Measured properties

formula	unit-cell volume (experimental) [Å³]
PtSn2 (cF12, Fm-3m, 12 atoms per cell)	265
ZrAg (P4/nmm, 4 atoms per cell, diffraction)	79
La2GeI2 (R-3m, hexagonal axes, Z = 3, diffraction)	563
UBi (NaCl type, Fm-3m, Z = 4, x-ray diffraction)	257
Ga3B4Pt9 (P-62c, Z = 2, diffraction)	423
RbAu (CsCl type, Pm-3m, 2 atoms per cell)	69
SrCO3 (Pnma, 20 atoms per cell, diffraction)	259